When melt-quenched amorphous Zr0.1667Ti0.1667O0.6667 is calculated with r²SCAN+rVV10 (remark: a learned potential made the glass), the density is 4.77 g/cm³.
We ran r²SCAN+rVV10 on amorphous Ge31Ti31Si19Te19 oxide (remark: a learned potential made the glass) and found that its density is 3.787 g/cm³, its Young's modulus is 58.091 GPa, its mean coordination of the cations is 4.411, its mean bond length is 1.810 Å and its formation energy is -2.295 eV/atom.
When In4Bi3 (space group P21/m) is calculated with r²SCAN+rVV10, the density is 8.91 g/cm³, the cohesive energy is 2.61 eV/atom and the states at Fermi level is 0.39 per eV per atom.
When BaO (space group F-43m) is calculated with GGA-PBEsol, the density is 5.063 g/cm³, the mean distance to the nearest neighbour is 2.537 Å, the lattice constant a is 5.859 Å and the shortest distance from Ba to another atom is 2.537 Å. In the lab, BaO (cubic, Fm-3m) shows a density of 5.992 g/cm³ (single crystal, 298 K).
We ran r²SCAN+U on MoNi2O6 (space group P-3) and found that its density is 4.39 g/cm³ and its energy above competing phases is 54 meV/atom.
We ran r²SCAN+U+rVV10 on V(AsO4)F (space group C2/m) and found that its density is 3.74 g/cm³.
When Ir2MnSe4 (space group Fd-3m) is calculated with r²SCAN, the density is 8.50 g/cm³, the energy above competing phases is 24 meV/atom and the cohesive energy is 4.45 eV/atom.
We ran r²SCAN+rVV10 on In2Mg2Te5 (space group P-3m1) and found that its density is 5.24 g/cm³, its energy above competing phases is 20 meV/atom and its cohesive energy is 3.06 eV/atom.
We ran r²SCAN+rVV10 on K2TeSe2 (space group Cmc2_1) and found that its density is 3.86 g/cm³, its energy above competing phases is -47 meV/atom and its cohesive energy is 2.93 eV/atom.
When a-Al29W71 is calculated with r²SCAN (remark: a learned potential made the glass), the density is 14.415 g/cm³, the mean coordination is 12.447, the mean bond length is 2.831 Å and the formation energy is 0.240 eV/atom.
When InTi2C (space group R-3m) is calculated with r²SCAN, the density is 6.15 g/cm³, the energy above competing phases is 29 meV/atom, the cohesive energy is 5.61 eV/atom and the states at Fermi level is 0.32 per eV per atom. When InTi2C (P63/mmc) is measured, the density is 6.2 g/cm³ (theoretical density from lattice parameters).
When ZrPbO3 (space group Amm2) is calculated with r²SCAN, the density is 7.831 g/cm³, the mean distance to the nearest neighbour is 2.101 Å, the lattice constant a is 4.138 Å, the lattice constant b is 5.896 Å, the lattice constant c is 6.022 Å and the mean distance from Zr to its 6 nearest neighbours is 2.110 Å. As measured, it has a = 4.134, b = 5.89, c = 5.897 Å (diffraction, on the paper's own axes). As measured, ZrPbO3 (Pbam) has a density of 8.3 g/cm³.
When amorphous Si51Ca49 oxide is calculated with r²SCAN+rVV10 (remark: a learned potential made the glass), the density is 2.83 g/cm³.
When melt-quenched amorphous SiO2-ZrO2-Y2O3-B2O3 (16.3 mol% ZrO2, 4.9 mol% Y2O3 and 3.8 mol% B2O3, balance SiO2) is calculated with r²SCAN+rVV10 (remark: a learned potential made the glass), the density is 2.955 g/cm³, the Young's modulus is 70.794 GPa, the mean coordination of the cations is 4.397, the mean bond length is 1.795 Å and the formation energy is -3.093 eV/atom.
When IrBiKO6 (space group Imm2) is calculated with r²SCAN, the density is 6.28 g/cm³, the energy above competing phases is 94 meV/atom and the cohesive energy is 4.00 eV/atom.
We ran r²SCAN on Ti2Sc2O7 (space group Fd-3m) and found that its density is 4.20 g/cm³ and its cohesive energy is 6.88 eV/atom.
We ran r²SCAN+U on Fe8ZnBa7As16O44 (space group Pm) and found that its density is 4.59 g/cm³ and its energy above competing phases is 19 meV/atom.
We ran r²SCAN on IrCaN (space group P4_2/mmc) and found that its density is 8.519 g/cm³, its mean distance to the nearest neighbour is 2.095 Å, its lattice constant a is 3.751 Å, its lattice constant c is 6.825 Å and its mean distance from the Ir site to its 2 nearest neighbours is 1.875 Å.
When Sc3FeO6 (space group R3) is calculated with r²SCAN+U, the density is 4.21 g/cm³ and the energy above competing phases is 46 meV/atom.
When CuNaO (space group I4/mmm) is calculated with r²SCAN, the density is 3.83 g/cm³, the energy above competing phases is -49 meV/atom and the cohesive energy is 3.71 eV/atom.
When CsRbBi2 (space group P212121) is calculated with r²SCAN, the density is 5.38 g/cm³, the energy above competing phases is 2 meV/atom and the cohesive energy is 2.01 eV/atom.
We ran r²SCAN+rVV10 on Hf6ON (space group R-3) and found that its density is 13.38 g/cm³, its energy above competing phases is 0 meV/atom, its cohesive energy is 7.27 eV/atom and its states at Fermi level is 0.36 per eV per atom.
We ran r²SCAN+rVV10 on Pd3Dy2Sb4 (space group P4bm) (nonmagnetic calculation) and found that its density is 9.48 g/cm³ and its states at Fermi level is 0.39 per eV per atom.
When ZrNi4As2 (space group P42/mnm) is calculated with r²SCAN, the density is 8.58 g/cm³, the energy above competing phases is -14 meV/atom, the cohesive energy is 4.86 eV/atom and the states at Fermi level is 0.74 per eV per atom.